Task: estimate the r2SCAN+rVV10 result for In0.79Zn0.21Ox glass (remark: a learned potential made the glass).
Answer: mean Born charge (In) 3.25 e, mean Born charge (O) -2.17 e and mean Born charge (Zn) 2.16 e

Q: What does rVV10 give for ordered Sr0.5Ca0.5ScAsO (space group Pm, no. 6)?
A: The formation energy is -2.19 eV per atom.

Task: estimate the LDA result for ordered AlAs0.25Sb0.75 (space group P-4m2, no. 115).
Answer: volume 27.1 Å³ per atom

Q: What does r2SCAN give for Ag3PO4 (space group C2/c, no. 15)?
A: The mean Bader charge (Ag) is 0.66 e, the mean Bader charge (P) is 3.84 e and the mean Bader charge (O) is -1.46 e.

Task: estimate the r2SCAN result for Pt2ScSi (space group Cmcm, no. 63).
Answer: rms displacement at 298 K (Si, a) 0.070 Å, rms displacement at 298 K (Si, b) 0.071 Å and rms displacement at 298 K (Si, c) 0.069 Å

Task: estimate the rVV10 result for C5H13N3O3 (space group P-1, no. 2) (remark: doubtful: the cell isn't fully relaxed).
Answer: volume 8.8 Å³ per atom
In experiments on it, the volume is 9.02 Å³/atom (120 K, diffraction).

Task: estimate the PBEsol result for ScY4As5 (space group I4/m, no. 87).
Answer: formation energy -1.54 eV per atom

Q: What does r2SCAN give for IrMoTi2 (space group Fm-3m, no. 225)?
A: The states at the Fermi level is 0.94 per eV per atom.